DFT results

Formula	Symmetry	Case	Theory	Result	measured
Ni4PtSe8	C2/m, #12	-	r²SCAN	energy above hull (E_hull) 82 meV per atom; atomization energy per atom 3.72 eV atom⁻¹; N(EF) 0.56 per eV per atom; band value of the electronic specific heat coefficient 17.0 mJ/(mol K²); density 7.25 g/cc	-
Ca2Pt2InSn3	Cm, #8	-	r²SCAN	energy above hull (E_hull) 1 meV per atom; atomization energy per atom 4.26 eV atom⁻¹; N(EF) 0.33 per eV per atom; band value of the electronic specific heat coefficient 6.16 mJ/(mol K²); density 8.58 g/cc; formation energy per atom including spin-orbit coupling -0.780 eV atom⁻¹	-
NaCu3Ru4O12	Im-3	-	r²SCAN	energy above hull (E_hull) 0.0 meV per atom; atomization energy per atom 4.73 eV atom⁻¹; N(EF) 0.25 per eV per atom; band value of the electronic specific heat coefficient 12.0 mJ/(mol K²); density 6.69 g/cc	-
LaNi4Ga	Cmmm, #65	-	r²SCAN	energy above hull (E_hull) 0.0 meV per atom; atomization energy per atom 4.64 eV atom⁻¹; N(EF) 0.38 per eV per atom; band value of the electronic specific heat coefficient 5.34 mJ/(mol K²); density 8.43 g/cc	-
InAlSn	F-43m	-	r²SCAN	energy above hull (E_hull) 125 meV per atom; atomization energy per atom 2.96 eV atom⁻¹; N(EF) 0.21 per eV per atom; band value of the electronic specific heat coefficient 1.47 mJ/(mol K²); density 5.56 g/cc; formation energy per atom including spin-orbit coupling 0.125 eV atom⁻¹	-
Cu3As (tricopper arsenide)	Pmmn, #59	-	r²SCAN, quasi-harmonic to first order, at constant pressure, with the electrons' part, if any	constant-pressure heat capacity Cp at room temperature computed with the r2SCAN functional 102.8 J/(mol K)	Cu3As (phase not stated): heat capacity 93.1 J/(mol K) (298 K)
Hf3Ti2Ga3	P6_3/mcm, #193	-	r²SCAN	energy above hull (E_hull) 0.0 meV per atom; atomization energy per atom 5.18 eV atom⁻¹; N(EF) 0.55 per eV per atom; band value of the electronic specific heat coefficient 10.40 mJ/(mol K²); density 9.63 g/cc; formation energy per atom including spin-orbit coupling -0.561 eV atom⁻¹	-
orthogersdorffite (nickel arsenic sulfide) (NiAsS)	-	-	PBEsol+DMFT	electronic specific heat coefficient 5.805 mJ/(mol K²)	-
Co2PdPtNi8	C2/m, #12	-	PBEsol+DMFT	electronic specific heat coefficient 266.2 mJ/(mol K²)	-
Pd8Al2Te	C2/m, #12	-	r²SCAN	energy above hull (E_hull) 18 meV per atom; atomization energy per atom 4.39 eV atom⁻¹; N(EF) 0.42 per eV per atom; band value of the electronic specific heat coefficient 11.0 mJ/(mol K²); density 9.93 g/cc; formation energy per atom including spin-orbit coupling -0.542 eV atom⁻¹	-
SrNi2Si2N	I4/mmm	(100) surface, 5.7 Å film	PBEsol+DMFT	electronic specific heat coefficient 6.342 mJ/(mol K²)	-
Ti2S	P-3m1, #164	-	PBEsol+DMFT	electronic specific heat coefficient 3.597 mJ/(mol K²)	-
NaBaFe4As4	Cmmm, #65	-	r²SCAN	energy above hull (E_hull) 0.0 meV per atom; atomization energy per atom 3.82 eV atom⁻¹; N(EF) 0.44 per eV per atom; band value of the electronic specific heat coefficient 10.3 mJ/(mol K²); density 5.50 g/cc	-
YCoGe	Pnma	double counting: fixed, kelvin: 600	r²SCAN+DMFT at 600 K with a fixed double counting, paramagnetic	PM-state E_gap (DMFT) 0.0 eV; m*/m_band (DMFT) 1.38; γ_DMFT per f.u. 6.5 mJ/(mol K²); maximum persistent local magnetic moment along one axis in the paramagnetic state (DMFT) 0.26 Bohr magnetons; maximum instantaneous local moment along a single axis (DMFT) 1.45 Bohr magnetons	YCoGe (Pnma): band gap 0 eV (a metal, no gap), Sommerfeld coefficient 6.6 mJ/(mol K²) (below 10 K, from the specific heat, on a single crystal)
Ac2RhCl	R-3m, #166	-	r²SCAN+rVV10	energy above hull (E_hull) 0.0 meV per atom; atomization energy per atom 5.14 eV atom⁻¹; N(EF) 0.19 per eV per atom; band value of the electronic specific heat coefficient 1.84 mJ/(mol K²); density 7.87 g/cc; formation energy per atom including spin-orbit coupling -1.426 eV atom⁻¹	-
A15 Mo3Ir	-	-	PET-OMAD-S (machine-learned potential)	frequency of the lowest Γ-point optical mode (negative values denote imaginary frequencies) 89.46 cm^-1; αV/3 (300 K) 7.212 ppm/K; thermodynamic Grüneisen parameter γth at room temperature 2.326; Cp(300 K) 96.24 J/(mol K); 298.15 K entropy 139.44 J/(mol K)	-
Mg2Hf2Pt3	R-3m	-	r²SCAN	energy above hull (E_hull) 54 meV per atom; atomization energy per atom 5.70 eV atom⁻¹; N(EF) 0.32 per eV per atom; band value of the electronic specific heat coefficient 5.32 mJ/(mol K²); density 12.42 g/cc; formation energy per atom including spin-orbit coupling -0.952 eV atom⁻¹	-
Sc9Zr4In11	Cmmm, #65	-	r²SCAN	energy above hull (E_hull) 68 meV per atom; atomization energy per atom 4.00 eV atom⁻¹; N(EF) 0.48 per eV per atom; band value of the electronic specific heat coefficient 27.4 mJ/(mol K²); density 6.27 g/cc	-
Ca4Pd3	R-3m, #166	-	r²SCAN	energy above hull (E_hull) 34 meV per atom; atomization energy per atom 3.55 eV atom⁻¹; N(EF) 0.44 per eV per atom; band value of the electronic specific heat coefficient 7.28 mJ/(mol K²); density 4.61 g/cc	-
La5MgIn6	Immm	-	r²SCAN	energy above hull (E_hull) 74 meV per atom; atomization energy per atom 3.55 eV atom⁻¹; N(EF) 0.58 per eV per atom; band value of the electronic specific heat coefficient 16.4 mJ/(mol K²); density 6.61 g/cc	-
Sr3Fe2(SeO3)6	R-3c, #167	-	r²SCAN+U	phonon entropy at 50 K 58 J/(mol K); phonon entropy at 100 K 191 J/(mol K); phonon entropy at 200 K 450 J/(mol K); phonon entropy at 298 K 652 J/(mol K); phonon entropy at 600 K 1085 J/(mol K); phonon entropy at 1000 K 1438 J/(mol K)	-
Y3Cu2Ge4	C2/m, #12	-	r²SCAN	energy above hull (E_hull) 0.0 meV per atom; atomization energy per atom 4.73 eV atom⁻¹; N(EF) 0.38 per eV per atom; band value of the electronic specific heat coefficient 8.10 mJ/(mol K²); density 6.42 g/cc	-
Y3Sc7Rh4	C2/m, #12	-	r²SCAN	energy above hull (E_hull) 83 meV per atom; atomization energy per atom 5.00 eV atom⁻¹; N(EF) 0.78 per eV per atom; band value of the electronic specific heat coefficient 25.8 mJ/(mol K²); density 5.28 g/cc	-
PdZr6Cl15	Im-3m, #229	-	r²SCAN+rVV10	energy above hull (E_hull) 47 meV per atom; atomization energy per atom 4.70 eV atom⁻¹; N(EF) 0.46 per eV per atom; band value of the electronic specific heat coefficient 24.0 mJ/(mol K²); density 3.61 g/cc	-